Compound & Space group & Method & Result & measured \\
\hline
KCr2Cl6 & P-31m, trigonal & HSE06 & calculated Eg^dir 0.59 eV & - \\
InGaS3 & C2/m, monoclinic & HSE06 & calculated Eg^dir 2.30 eV; calculated Eg^SOC 2.27 eV & InGaS3 (P61): band gap 2.73 eV (imaging spectroscopic ellipsometry) \\